First-principles data

r2SCAN+rVV10 run on EuBa3Br8 in I4/mmm finished: field gradient Vzz (Eu) = 0.022 ×10²¹ V/m², field gradient's asymmetry (Eu) = 0.00, quadrupole coupling size (Eu) = 0.488 MHz, highest NQR line (Eu) = 0.146 MHz, field gradient Vzz (Br) = 2.33 ×10²¹ V/m², field gradient's asymmetry (Br) = 0.14
HSE06, of the electrons alone, at long wavelengths run on GaSm3O6 in Cmc2_1 finished: birefringence = 0.031, refractive index = 1.937
r2SCAN+rVV10 run on ordered Hf0.5Zr0.5Se3 in Pm finished: electron effective mass = 0.39 m_e
r2SCAN with HSE06 band edges run on SmOF in R-3m, N on O's site (remark: further charges may be stable) finished: zero phonon line (electron capture at charge 0) = 3.92 eV, relaxation energy (electron capture at charge 0) = 1.14 eV, mean phonon energy (electron capture at charge 0) = 45 meV, lower bound on the Huang Rhys factor (electron capture at charge 0) = 25.6, classical barrier to nonradiative capture (electron capture at charge 0) = 1.69 eV, emission peak if radiative (electron capture at charge 0) = 2.78 eV
r2SCAN+rVV10 run on GeSe2 in P42/nmc finished: formation energy = -0.27 eV/atom [measured: GeSe2 (phase not stated): formation enthalpy -93.2 kJ/mol (single crystal, 298.15 K, mean of two discrepant calorimetric methods, uncertainty 12 kJ/mol, fluorine combustion)]
r2SCAN+U run on kagome-staircase manganese orthovanadate finished: shear modulus = 50.4 GPa, Young's modulus = 132 GPa, Poisson ratio = 0.31, density = 4.24 g/cm³, hydrostatic bulk modulus = 112 GPa, universal anisotropy index = 0.05 [measured: bulk modulus 116 GPa (high-pressure XRD to 12 GPa)]
HSE06 + spin-orbit coupling run on In0.1875Al0.125Ga0.6875As/Al0.875Ga0.125As0.9375P0.0625 on GaAs(001) finished: electron barrier from the first layer into the second = 0.202 eV, hole barrier from the first layer into the second = 0.551 eV, calculated first layer's gap = 1.23 eV, calculated second layer's gap = 1.98 eV
HSE06 run on P in place of Ge at the interface of NiGe(101) on Ge(111), 1.79×10¹⁴ per cm² (remark: a coarse k-mesh; an idealized interface; the same calculation in r2SCAN failed its lab check) finished: shift of the electron barrier (doped less clean) = 0.08 eV
HSE06 + spin-orbit coupling run on MgCaSrAsP in Cmc2_1 finished: undoped conductivity over relaxation time (a, 900 K) = 0.00020 ×10¹⁸ per Ω m s, undoped conductivity over relaxation time (b, 900 K) = 4.2e-05 ×10¹⁸ per Ω m s, undoped conductivity over relaxation time (c, 900 K) = 0.00010 ×10¹⁸ per Ω m s
TASK run on W3S2Se2Te2 in P3m1, at 0.5 gigapascals finished: hole mass (harmonic mean over directions) = 1.019 m_e
r2SCAN run on alpha-silver gallium oxide in R-3m finished: volume = 12.0 Å³/atom [measured: AgGaO2 (Pna21): volume 13.59 Å³/atom (293 K, diffraction)]
r2SCAN+rVV10 run on Mo0.5W0.5S2/ZrS2 heterobilayer finished: binding energy = 15.82 meV/Å², spacing = 3.312 Å, interface dipole = -0.069 eV